DFT results

[r2SCAN+U] UIn2NaCl6 (space group R3, No. 146): μ_U = 2.71 μ_B
[r2SCAN + SOC] Pt3Bi2Se2 (space group I213) (remark: The undoped crystal's own electrons and holes change the coefficient by 10 μV/K or more up to 10²¹ per cm³ at 300 K, up to 10²¹ at 600 K and up to 10²¹ at 900 K, and the second set's often at heavier doping and lower temperature too. Those values, of which some even have their sign reversed, hang on the overlap, and on giving electrons and holes the same relaxation time. r2SCAN can close a real gap. HSE06 gives these bands no gap): undoped conductivity σ divided by scattering time τ at 300 K = 140 ×10¹⁸ per Ω m s, undoped conductivity σ divided by scattering time τ at 600 K = 140 ×10¹⁸ per Ω m s, undoped conductivity σ divided by scattering time τ at 900 K = 140 ×10¹⁸ per Ω m s
[r2SCAN] Ca2MgPt7P3 (space group I-4m2): ε″ (interband, 3 eV) = 12, ε″ (interband, 5 eV) = 6.8
[r2SCAN+U] K2Co(SeO4)2·2H2O (space group P-1, No. 2) (remark: without LO-TO splitting): ω_max(Γ) = 3566 cm^-1
[r2SCAN+rVV10] C4H4CoN2O6V2 (space group C2/c): average self-force constant of Co = 182 N/m, average self-force constant of V = 680 N/m, average self-force constant of C = 827 N/m, average self-force constant of O = 253 N/m, average self-force constant of N = 629 N/m, average self-force constant of H = 233 N/m
[HSE06] V3CoO8 (space group P1, No. 1): maximum absolute local magnetic moment on Co (atomic-sphere integration) = 2.54 μ_B, maximum absolute local magnetic moment on V (atomic-sphere integration) = 0.73 μ_B [observed: V3CoO8 (alpha, orthorhombic Ibam): ordered moment = 3.53 μB (for Co, 5 K, single crystal neutron diffraction)]
[BEEF-vdW] Cs2YScSe4 (space group P-3m1), +3.6% biaxial strain in the (11-20) plane: strain energy per atom = 17.32 meV/atom, average of the two in-plane principal stresses (tension taken as positive) = 2.340 GPa
[r2SCAN with HSE06 band edges] Mg2InPN4 (space group Pmn21), Pr on In's site, in equilibrium with the phases into which the crystal would decompose: formation energy with the Fermi level at midgap = 0.48 eV